{"formula": "InAgSSe", "sg": "I212121, no. 24", "case": "Ge substitutional on In, 1 in 8", "xc": "DFT-r2SCAN", "a [angstrom]": 5.919, "lattice parameter b [angstrom]": 6.088, "c [angstrom]": 11.58, "average bond length at the dopant site (4 nearest neighbors) [angstrom]": 2.460, "volumetric strain based on volume per atom [%]": -0.597}
{"formula": "InAuZr", "sg": "P63/mmc, no. 194", "xc": "DFT-r2SCAN", "a [angstrom]": 4.816, "c [angstrom]": 6.108, "density ρ [g/cm^3]": 10.91, "mean nearest-neighbour (NN) spacing [angstrom]": 2.872}
{"formula": "FeTeSe", "sg": "P2/m, no. 10", "xc": "DFT-r2SCAN", "a [angstrom]": 5.065, "lattice parameter b [angstrom]": 3.744, "c [angstrom]": 6.021}
{"formula": "cubic Mg2Ge", "case": "Hf substitutional on Mg, 1 in 16", "xc": "DFT-r2SCAN", "a [angstrom]": 6.369, "average bond length at the dopant site (4 nearest neighbors) [angstrom]": 2.729, "volumetric strain based on volume per atom [%]": 0.164}
{"formula": "In3RhLa3Si2", "sg": "P31m, no. 157", "xc": "DFT-r2SCAN", "a [angstrom]": 7.470, "c [angstrom]": 4.504}
{"formula": "TiCoInS3", "sg": "P21/m, no. 11", "case": "Pt substitutional on Ti, 1 in 6", "xc": "DFT-PBEsol", "a [angstrom]": 8.090, "lattice parameter b [angstrom]": 3.454, "c [angstrom]": 8.604, "average bond length at the dopant site (8 nearest neighbors) [angstrom]": 2.532, "volumetric strain based on volume per atom [%]": 0.118}
{"formula": "Pt7Rh4Ru", "sg": "P-3m1, no. 164", "case": "Cu substitutional on Pt (site 1 of 4), 3.57% Cu", "xc": "DFT-r2SCAN", "a [angstrom]": 2.740, "c [angstrom]": 26.88, "average bond length at the dopant site (12 nearest neighbors) [angstrom]": 2.713, "volumetric strain based on volume per atom [%]": -0.431}
{"formula": "cubic SiP2", "xc": "optB86b-vdW", "a [angstrom]": 5.736, "experimental value": "a = 5.707 Å (298 K, diffraction)"}
{"formula": "inverse spinel Fe2MgO4", "sg": "Imma, no. 74", "xc": "HSE06+D3", "remark": "D3 may have made this false", "a [angstrom]": 5.875, "lattice parameter b [angstrom]": 5.877, "c [angstrom]": 8.292}
{"formula": "HfSi", "sg": "Cmcm, no. 63", "xc": "DFT-r2SCAN", "a [angstrom]": 3.695, "lattice parameter b [angstrom]": 9.797, "c [angstrom]": 3.727, "density ρ [g/cm^3]": 10.17, "mean nearest-neighbour (NN) spacing [angstrom]": 2.558, "experimental value": "HfSi (FeB type, Pnma): density 10.27 g/cm³"}
{"formula": "IrCoGe2", "sg": "P21, no. 4", "case": "-0.8% uniaxial strain along [001]", "xc": "DFT-r2SCAN", "a [angstrom]": 4.798, "lattice parameter b [angstrom]": 4.812, "c [angstrom]": 4.780, "density ρ [g/cm^3]": 11.93, "mean nearest-neighbour (NN) spacing [angstrom]": 2.342, "minimum first-shell distance around Co [angstrom]": 2.307}
{"formula": "Al4Pt2Co", "sg": "R-3m, no. 166", "xc": "DFT-r2SCAN", "a [angstrom]": 4.169, "c [angstrom]": 20.31, "density ρ [g/cm^3]": 9.075, "mean nearest-neighbour (NN) spacing [angstrom]": 2.532, "minimum first-shell distance around Co [angstrom]": 2.570, "maximum distance from Co to its first-shell neighbors [angstrom]": 2.918}